DFT results

We ran DFT (PBEsol) on the Sc3Zn4Al2(010) surface (space group C2/m) (film 4.3 angstroms in thickness) (remark: doubtful: the cells may differ in a second way, such as a distortion that only some of them made, so their differences needn't come from the stated change) and found that its surface energy σ is 1.49 J m-2. We ran r2SCAN meta-GGA on Ra2PdAmO6 (space group Fm-3m) and found that its formation enthalpy is -2.29 eV/atom. When Sc4MgRu3 (space group P4/mmm) is calculated with r2SCAN meta-GGA, the unscreened Drude plasma frequency ħω_p is 5.15 eV, the lowest of the three principal unscreened plasma energies is 4.88 eV, the first (lowest) plasmon energy is 11.37 eV, the fraction of incident sunlight absorbed by an opaque specimen is 43 %, the daylight transmittance of a 10 nm film is 30 % and the spectral width of the hyperbolic regime is 0.00 eV. We ran r2SCAN meta-GGA on Li2PaPuO6 (space group R-3) and found that its spontaneous magnetization is 0.27 T. When CaRh3Si2 (space group P6/mmm) is calculated with r2SCAN meta-GGA, the ωp is 5.52 eV, the root-mean-square Fermi velocity is 7.68 ×10⁵ m/s, the ρ·λ is 13.2 ×10⁻¹⁶ Ω m², the lowest free-carrier plasma energy is 3.20 eV, the largest intraband plasma frequency is 8.42 eV and the resistivity × MFP along the best axis is 6.05 ×10⁻¹⁶ Ω m². We ran r2SCAN meta-GGA on EuGe2O5 (space group C2/c) and found that its minimum Ge–O interatomic distance is 1.77 Å and its minimum Eu–O interatomic distance is 2.43 Å. When C24H12Cl4FeO10S8 (space group C2/m) is calculated with r2SCAN+rVV10, the Vzz at the Fe nucleus is 11.9 ×10²¹ V/m², the asymmetry parameter η of the Fe EFG tensor is 0.52, the Vzz at the Cl nucleus is 35.8 ×10²¹ V/m², the asymmetry parameter η of the Cl EFG tensor is 0.08, the magnitude of e²qQ/h at the Cl site is 70.7 MHz and the highest ν_NQR(Cl) is 35.4 MHz. When SrNi(SeO4)2 (space group R-3) is calculated with r2SCAN+U and HSE06, the ε∞ is 3.14, the lattice contribution to the permittivity ε_latt is 7.01, the n is 1.77, the birefringence Δn is 0.049, the sub-bandgap reflectance is 0.077 and the electronic polarizability volume is 15.1 Å³ per formula unit. When strontium metavanadate (space group Pnma) is calculated with r2SCAN+U, the total magnetic moment per atom is 0.00 μB per atom. We ran r2SCAN meta-GGA on AgTaS3 (space group Cmcm) and found that its V/N is 18.6 A^3/atom. Measurements on it find a volume of 18.39 Å³/atom (diffraction). We ran PET-OMat-S (machine-learned potential) on CrFe3 (space group P4/mmm) and found that its structural energy difference relative to the R-3m form is -0.73 meV per atom. We ran r2SCAN+rVV10 on TiP2Se6 (space group R3) (at T = 600 K) and found that its cubic anharmonic force as a percentage of the harmonic force at classical thermal displacements is 24, its 100 × τ_4ph⁻¹/τ_total⁻¹ for heat-carrying modes is 11 and its coherences' conductivity κC as a percentage of total lattice thermal conductivity is 5. We ran r2SCAN+rVV10 on CsRbTiBr6 (space group P312) and found that its me* is 10.00 mₑ. We ran r2SCAN+rVV10 shifted to the HSE06 gap on Na2Y2NpS6 (space group C2/m) and found that its photon energy at which the direct absorption coefficient reaches 1 μm⁻¹ is 3.19 eV, its calculated absorption onset relative to the band gap is 0.22 eV, its photon energy at which the direct absorption coefficient reaches 10 μm⁻¹ is 3.97 eV, its direct optical absorption coefficient α at λ = 589 nm is 0.00 per μm and its theoretical maximum power conversion efficiency of a 0.5 μm thick solar cell from direct absorption is 2.1 %. When LiSn(CO3)(PO4) (space group P21/m) is calculated with r2SCAN meta-GGA, the avg. Bader charge (Li) is 0.92 e, the avg. Bader charge (Sn) is 2.71 e, the avg. Bader charge (C) is 2.32 e, the avg. Bader charge (P) is 3.91 e and the avg. Bader charge (O) is -1.41 e. We ran AM05 on dimagnesium silicate (space group P-3m1) (remark: doubtful: it includes the strain energy of another functional's geometry) and found that its formation enthalpy is -2.76 eV/atom. When Mg2SiO4 (forsterite, Pnma) is measured, the formation enthalpy is -2170 kJ/mol (298 K, HF solution calorimetry). When FePSe (space group P21/c) is calculated with r2SCAN meta-GGA, the shear modulus μ is 126 GPa, the tensile modulus is 293 GPa, the lateral contraction ratio ν is 0.17, the theoretical density is 6.31 g/cm3, the bulk modulus (K) is 146 GPa and the universal anisotropy is 0.24. Experiment gives it a density of 6.2 g/cm³ (arsenopyrite type, 298 K, X-ray density). When a (001) thin film of vanadium tetraphosphide (~8 Å thick, outermost P replaced by As) is calculated with BLYP, the calculated energy band gap is 0.00 eV. We ran r2SCAN meta-GGA on La5Au2Si2 (space group Cmce) and found that its La 5d orbital occupancy per atom is 2.2, its normalized first moment of the occupied La 5d projected density of states about EF is -1.83 eV, its La 4f orbital occupancy per atom is 0.2, its normalized first moment of the occupied La 4f projected density of states about EF is -1.63 eV, its Au 5d orbital occupancy per atom is 9.5 and its normalized first moment of the occupied Au 5d projected density of states about EF is -4.95 eV. When Ca2HfO4 (space group Pbam) (at T = 300 K) is calculated with r2SCAN meta-GGA, the cubic anharmonic force as a percentage of the harmonic force at classical thermal displacements is 16, the 100 × τ_4ph⁻¹/τ_total⁻¹ for heat-carrying modes is 6 and the coherences' conductivity κC as a percentage of total lattice thermal conductivity is 4. When mobile electrons in aluminium orthovanadate (space group I-4) is calculated with HSE06 with spin–orbit coupling, the thermopower at room temperature for a doping level of 1e+18 cm⁻³ is -761 uV/K, the thermopower at room temperature for a doping level of 1e+19 cm⁻³ is -563 uV/K, the thermopower at room temperature for a doping level of 1e+20 cm⁻³ is -366 uV/K and the thermopower at room temperature for a doping level of 1e+21 cm⁻³ is -178 uV/K. We ran r2SCAN meta-GGA on Y6As3P2Te (space group C2/m) and found that its ε2^inter(0.5 eV) is 1.5, its ε2^inter(0.75 eV) is 0.37, its ε2^inter(1 eV) is 0.28, its ε2^inter(1.25 eV) is 0.46, its ε2^inter(1.5 eV) is 1.9 and its ε2^inter(2 eV) is 7.5. When the Ga0.8125In0.1875N–Al0.6875In0.3125N heterointerface, pseudomorphic on ZnO(0001) is calculated with HSE06 with spin–orbit coupling, the band offset CBM(In0.3125Al0.6875N) − CBM(In0.1875Ga0.8125N) is 0.389 eV, the calculated energy gap of Ga0.8125In0.1875N is 2.402 eV and the calculated energy gap of Al0.6875In0.3125N is 2.947 eV. When P4/mmm BaNb7O9(001) on I4/mmm Na4OI2(001) is calculated with r2SCAN+rVV10, the minimum distance across the interface d_min is 2.93 Å and the interface dipole potential is 0.06 eV.